Computed values

Cd₅Zn₂Se₂Te₅ in R3m, +2.4% uniaxial strain along [0001] | HSE06 hybrid DFT | calculated smallest direct gap: 0.934 eV
wurtzite ZnO in P63mc, Li on Zn's site next to Mg on Zn's site | r2SCAN meta-GGA (remark: Li_Zn probably holds its hole too weakly here) | binding energy (positive if they attract) (Li_Zn(-1) + Mg_Zn(0) → Li_Zn–Mg_Zn(-1)): -0.01 eV
amorphous Zr2Al2O7, Co on Al's site | HSE06 hybrid DFT (remark: this method failed its lab check; a learned potential made the glass) | standard deviation over sites of the transition level above valence band (+1/0): 0.32 eV | standard deviation over sites of the transition level above valence band (0/-1): 0.32 eV | standard deviation over sites of the transition level above valence band (-1/-2): 0.18 eV
Cs₄P₂Se₉ in C2/c | r2SCAN meta-GGA | r2SCAN gap without the coupling: 1.83 eV
RbAg3S2 in C2/m, holes | HSE06+SOC | Seebeck coefficient at 300 K (doping 1e+18 per cm³): 563 μV/K | Seebeck coefficient at 300 K (doping 1e+19 per cm³): 366 μV/K | Seebeck coefficient at 300 K (doping 1e+20 per cm³): 180 μV/K | Seebeck coefficient at 300 K (doping 1e+21 per cm³): 50 μV/K
cubic antiperovskite Ni₃CuN | SOGGA11 | lowest optical phonon at the zone centre (negative if imaginary): 122.9 cm⁻¹
Rb₂LiPuBr₅ in Cmc2₁ | r2SCAN+rVV10 | site moments (Pu): 5.45 μB
Sn₃GeSi₁₀ in Cm, Bi_Si (site 9 of 10), 1 in 50 | r2SCAN meta-GGA | lattice constant a: 13.38 Å | lattice constant b: 4.031 Å | lattice constant c: 12.12 Å | mean distance from the doped site to its 4 nearest neighbours: 2.690 Å | change in volume per atom: 1.097 %
ZrNiGe in Pnma, valence-band holes | HSE06+SOC | Seebeck coefficient at 300 K (doping 1e+18 per cm³): -17 μV/K | Seebeck coefficient at 300 K (doping 1e+19 per cm³): -18 μV/K | Seebeck coefficient at 300 K (doping 1e+20 per cm³): -19 μV/K | Seebeck coefficient at 300 K (doping 1e+21 per cm³): 36 μV/K
BaBi3 in Pm-3m | r2SCAN+rVV10 | bulk modulus: 45 GPa
Zr7MnCo12ZnInSn6 in R3m | r2SCAN meta-GGA | largest atomic moment: 3.49 μB | magnetisation: 0.06 T | size of the spin polarisation at Fermi level: 3 % | lead of parallel spins over the best other order: -25 meV per magnetic atom
Zr₃O₃N₂ in Cmc2₁ | GW (G0W0@r2SCAN) | calculated band gap: 4.4 eV
PmHICl in R3m | r2SCAN+rVV10 | electron effective mass: 1.60 m_e
Mn₂FeGa in Imm2 | r2SCAN meta-GGA | volume: 13 Å³/atom
Ba₃Ga₂Sb₄ in C2/m | r2SCAN+SOC (remark: The undoped crystal's own electrons and holes change the coefficient by 10 μV/K or more up to 10²⁰ per cm³ at 300 K, up to 10²¹ at 600 K and up to 10²¹ at 900 K, and the second set's often at heavier doping and lower temperature too. Those values, of which some even have their sign reversed, hang on the overlap, and on giving electrons and holes the same relaxation time. r2SCAN can close a real gap. HSE06 gives these bands no gap) | undoped carriers of each sign (300 K): 1.8e+20 per cm³ | undoped carriers of each sign (600 K): 2.3e+20 per cm³ | undoped carriers of each sign (900 K): 3.2e+20 per cm³
Y₃Ir₃In₂Sn in Amm2 | r2SCAN meta-GGA | wavelength (dip in reflectance): 600 nm | reflectance (dip in reflectance): 40 %
C₄H₄N₂ in Pna2₁ | r2SCAN+rVV10 | volume: 10 Å³/atom [measured: volume = 10.38 Å³/atom (210 K, diffraction)]
Pd3Sn on Ge(111) | r2SCAN with HSE06 band edges (remark: this method failed its lab check) | electron barrier: 0.69 eV | hole barrier: -0.04 eV
Ba2GaO2N in C2/c | r2SCAN meta-GGA | formation energy: -2.0 eV/atom
Ba₂RhPt in R3m | r2SCAN+rVV10 | permittivity at 633 nm (ε1): 0.97 | permittivity at 633 nm (ε2): 14
ordered In₀.₇₅Ga₀.₂₅P in P-43m, valence-band holes | r2SCAN+SOC | Seebeck coefficient at 600 K (doping 1e+18 per cm³): 640 μV/K | Seebeck coefficient at 600 K (doping 1e+19 per cm³): 442 μV/K | Seebeck coefficient at 600 K (doping 1e+20 per cm³): 251 μV/K | Seebeck coefficient at 600 K (doping 1e+21 per cm³): 92 μV/K
TlReCl6 in R-3 | r2SCAN+rVV10 | magnetisation: 0.12 T | spin polarisation at Fermi level: 100 %
Cu2ScGaO4 in P-3m1, Co on Sc's site, in the growth that favours it most | r2SCAN with HSE06 band edges | formation energy with Fermi level in mid gap: -0.02 eV
wurtzite GaN in P63mc, Fe on Ga's site next to interstitial F | r2SCAN meta-GGA (remark: Fe_Ga–F_i(+1) can rearrange into a lower defect; Fe_Ga–F_i can rearrange into a lower defect) | transition level above valence band (+1/0): -0.06 eV
Sc2Co2AgZn5 in P4/mbm | r2SCAN meta-GGA | electrons per atom (filled shells, Sc 3d): 2.2 | band centre from the Fermi level (filled shells, Sc 3d): -1.89 eV | electrons per atom (filled shells, Co 3d): 8.0 | band centre from the Fermi level (filled shells, Co 3d): -1.81 eV | electrons per atom (filled shells, Ag 4d): 9.8 | band centre from the Fermi level (filled shells, Ag 4d): -5.17 eV
Zr₃C₂N in C2/m | r2SCAN meta-GGA | density of states within about 0.4 eV of the Fermi level: 0.176 states/eV per atom
NbPt₂ on top of Cd₂SeTe(001) | r2SCAN with HSE06 band edges (remark: this method failed its lab check) | electron barrier: 0.24 eV | hole barrier: 0.85 eV
ordered Nb₂In₀.₅Ga₀.₅B in P-6m2, neutral v_B, 32-atom cell, from the pure elements | MS1 (remark: doubtful: it includes the strain energy of another functional's geometry) | formation energy: 3.1 eV
Ti₄MnIn₃ in P4/mmm | r2SCAN meta-GGA | states at the Fermi level: 0.60 per eV per atom
TlCdTeCl in P3m1 | HSE06 hybrid DFT | calculated least direct gap: 2.52 eV | calculated band gap with spin-orbit coupling: 2.18 eV | calculated least direct gap with spin-orbit coupling: 2.18 eV
NaFeTi₃O₈ in Cm | r2SCAN+U | distance to the next valence band of its spin: 0.13 eV
Pd₂PtBi in P4/mmm | r2SCAN meta-GGA | interband ε2 (3 eV): 16 | interband ε2 (5 eV): 8.4